At the r²SCAN+U level, Na₂RaU₂O₇ (I4/mmm) shows a volume of 16 A^3/atom.

At the r²SCAN+U level, K₂MnVCl₆ (P2₁/c) shows a μ_0M_s of 0.38 T.

According to r²SCAN+rVV10, Ge₂Sb₂S₅ (P3̄m1) has a ΔEf of -0.2 eV/atom.

At the PBEsol+DMFT level, the (10-10) surface of Hf3RhAu2Al3 (P-62m) (5.8 Å film) shows a largest long-lived d-shell local moment in the paramagnetic state of 0.000 Bohr magnetons, a maximum short-time (τ = 0) d-shell moment of 1.207 Bohr magnetons and a m*/m_band of 1.003.

According to r²SCAN+rVV10 with HSE06 band edges, Zn on Sn's site in BaZnSnS4 (Fdd2) (site 16b at 0.07 0.38 0.29, in the growth that favours it most) (remark: further charges may be stable) has a midgap formation energy of 1.50 eV.

According to r2SCAN, ScCu8In3 (R3m) has an occupation n_5p per In atom of 2.6 and an In 5p-band center vs. EF (occupied states) of -3.63 eV.

Experiment gives YIr (Pm-3m) a formation enthalpy of -132 kJ/mol (powder, direct synthesis calorimetry at 1473 K). At the r²SCAN+rVV10 level, B2 YIr (Pm3̄m) shows a ΔEf of -0.8 eV/atom.

According to r2SCAN, YZr3Fe8 (R3m) has a B0 of 125 GPa.

According to r²SCAN+SOC, ordered Cs₀.₅Rb₁.₅PtH₂ (Amm2) has a ΔEf of -0.3 eV/atom.

According to r2SCAN, barium dititanate(131) (Cmcm) has a surface formation energy of 0.5 J/m^2.

At the r²SCAN+rVV10 level, 2L-LiReO₂F₄ shows a separation work of 0.297 J/m^2, a tangential stiffness of 38.2 GPa/nm and a vertical distance between the layers' facing surface atoms of 1.799 Å.

At the r²SCAN+rVV10 level, cubic CaO(100) covered by orthorhombic Na₂PtO₂(001) shows an interface separation energy of 0.61 J/m^2, a closest atomic contact across the interface of 2.38 Å and an interfacial dipole shift of -0.57 eV.

At the r2SCAN level, ScPtBi (F-43m) shows a calculated density of 10.92 g/cm³, an energy relative to competing phases of -166 meV atom⁻¹, an atomisation energy per atom of 5.05 eV/atom and a D(EF) of 0.01 per eV per atom.

According to r2SCAN, Y₂FeAuC (P4/mmm) has a net spin moment of 0.0 μB per atom.

At the r²SCAN shifted to the HSE06 gap level, BaCaSn (P6₃mc) shows a calculated blueshift of the absorption onset from the bandgap of 0.57 eV, an absorption threshold for vertical transitions at α = 10 μm⁻¹ of 0.88 eV, a direct optical absorption coefficient α at λ = 589 nm of 44 per μm and an ideal solar cell efficiency for a 0.5 μm thick absorber with direct absorption only of 0.8 %.

At the r²SCAN with HSE06 band edges level, Pᵢ in Mg₂ZnP₂ (P3m1) (under the most favorable growth conditions for the defect) shows a defect formation energy ΔHD,q (q = +1, EF = EV) of 1.19 eV, a defect formation energy ΔHD,q (q = 0, EF = EV) of 2.03 eV, a defect formation energy ΔHD,q (q = -1, EF = EV) of 2.62 eV and a defect formation energy ΔHD,q (q = -2, EF = EV) of 5.03 eV.

At the r2SCAN level, CoRuRh₂Ir₄ (P2/m) shows a largest on-site spin moment (sphere-integrated) of 1.96 Bohr magnetons.

According to HSE06, FeAs₃O₉ (Cc) has a calculated bandgap energy of 4.2 eV.

At the N12 level, Sc2PdCuAl4 (Amm2) (on the lattice of Y2PdCuAl4) shows an average DOS within approximately ±0.2 eV of the Fermi level of 0.368 states/eV per atom.

At the r²SCAN+rVV10 level, ThTa₂O₇(401̄) (C2/m) shows a surface formation energy of 1.2 J/m^2.

At the DD-r²SCANH level, Li₄UO₅ (I4/m) (biaxial ε∥ = +2.25%, (001) plane) shows a calculated bandgap energy of 5.0 eV.

At the r²SCAN with HSE06 band edges level, N_O in orthorhombic lanthanum tantalate (site 4a: 0 0.47 0.39) (remark: The perfect crystal gains by a distortion that a defect or a carrier set off in another calculation, so it is probably unstable at 0 K, and these numbers are for the undistorted form) shows a number of unpaired electrons (q = +3) of 0.00, a number of unpaired electrons (q = +2) of 1, a number of unpaired electrons (q = +1) of 0.00 and a number of unpaired electrons (q = -1) of 0.00.

According to r2SCAN, TiNiAl (P6̄2m) has a worst-axis ρ0λ of 159 ×10⁻¹⁶ Ω m².

According to r2SCAN, LiCd₄F₁₀ (C2/m) has a hole mass 3° off the a-axis of 4.4 m_0, a b-axis hole effective mass of 5.1 m_0 and an effective mass of holes at 3° to the ab-plane normal of 23 m_0.